Calculated properties

C40 chromium disilicide in P6$_{2}$22 by r2SCANh -> calculated band gap 1.20 eV [measured: band gap 0.4 eV (hexagonal C40, quoted from earlier experiments)]
Al6 Ca4 O16 W1 in I-43m by r²SCAN -> E$_{hull}$ 53 meV/atom, cohesive energy 6.26 eV/atom, mass per unit volume 3.08 g/cm³, spin-orbit-corrected formation energy per atom -3.172 eV/atom
ζ′-Au$_{5}$Sn, uniaxially strained by +0.75% along [0001] by PBEsol+D3(BJ) -> density of states N(E) averaged over approximately E$_{F}$ ± 0.2 eV 0.275 states/eV per atom
chalcopyrite GaAs$_{0.5}$P$_{0.5}$, O dopant on an As site by r2SCAN with HSE06 band edges -> transition level (+1/-1) above E$_{v}$ 1.07 eV, transition level (+1/-1) below E$_{c}$ 0.98 eV